crystal & symmetry & case & method & result & experiment \\
\hline
PtVB & No. 63 & (001) facet, film 7.3 angstroms in thickness & mBEEF & computed bandgap energy 0.00 eV & - \\
Ti8InBi2 & C2/m & - & r2SCAN meta-GGA & mean atoms-in-molecules (AIM) charge on Ti 0.50 e; mean atoms-in-molecules (AIM) charge on In -1.21 e; mean atoms-in-molecules (AIM) charge on Bi -1.41 e & - \\
Ru$_2$CaC$_2$ & No. 70 & - & first-order quasi-harmonic phonons in HSE06 (with r2SCAN's k-mesh correction) & vibrationally corrected HSE06 volume V at T = 300 K 13.36 Å3/atom; fraction of the positive contribution to thermal expansion canceled by modes with negative Grüneisen parameters at 300 K (HSE06) 0.00 % & - \\
ScLaO$_3$ & No. 148 & - & PET-MAD-S 1.6 (machine-learned potential) & V/N 14.3 Å3/atom & ScLaO3 (Pnma): volume 13.31 Å³/atom (diffraction) \\